Computed values

Fe$_{2}$MgO$_{4}$ [Fd$\bar{3}$m, cubic] | r2SCAN+U | modulus of rigidity 74 GPa | tensile modulus 194 GPa [lab value: Fe2MgO4 (alloy, Fd-3m): shear modulus = 80.1 GPa (ultrasonics at 300 MPa)]